- wurtzite InP: G0W0 from r2SCAN calculated G₀W₀ quasiparticle band gap 1.53 eV [expt.: InP (P63mc): band gap 1.42 eV (nanostructure, 300 K, photoluminescence)]
- hafnium titanium chloride HfTiCl6 [P-31c, No. 163]: r2SCAN+U+rVV10 minimum Hf–Cl interatomic distance 2.46 Å, minimum Ti–Cl interatomic distance 2.55 Å
- calcium manganese aluminum oxide Ca4Mn2Al2O11 [Fmmm, No. 69]: HSE06 calculated lowest direct bandgap 1.07 eV
- Li2BeGeO4 [I-4]: r2SCAN atomic volume 9 Å³ per atom